Simulation summary

## tetragonal ScCaSb (I4/mmm)
HSE12s results
theoretical band gap: 0.00 eV

## tetragonal IrNiRu (I4mm), fixed RuNiCu cell
LDA (VWN) results
theoretical band gap: 0.00 eV

## Cs3W2Cl9 (P63/mmc)
r2SCAN+U+rVV10 results
theoretical band gap: 3.99 eV

## tetragonal InHfN2 (P4/mmm), superlattice, 3/3 stacking
HSE06 results
theoretical band gap: 0.00 eV

## Sn2Sr5, (001)-oriented film, around 8 angstroms thick, outermost tin swapped out for indium
HSEsol results
theoretical band gap: 0.00 eV

## Cu3AsSe4 (P-43m)
HSE06 results
theoretical band gap: 0.00 eV
expt.: Cu3AsSe4 (I-42m): band gap 0.88 eV (298 K)

## orthorhombic La2GeTaN5 (Cmc21)
HSE06 results
theoretical band gap: 1.46 eV

## wolframite-type NbScO4(010) (P2/c), 17.0 Å thick
HSE06 results
theoretical band gap: 5.27 eV
expt.: bulk NbScO4 (monoclinic wolframite-type, P2/c): band gap 4.8 eV (powder, UV-vis diffuse reflectance)

## monoclinic V4YCa3O12 (Pm)
HSE06 results
theoretical band gap: 0.00 eV

## cubic AlRuNbMg (F-43m)
HSE06 results
theoretical band gap: 0.82 eV

## tetragonal In6La(101) (P4/nbm), 7.8 Å thick
MS-PBEl results
theoretical band gap: 0.00 eV

## tetragonal Nb2MgO6 (P42/mnm)
r2SCAN results
theoretical band gap: 2.62 eV
expt.: Nb2MgO6 (Pbcn): optical gap 4.2 eV (single crystal, 15 K, optical absorption edge)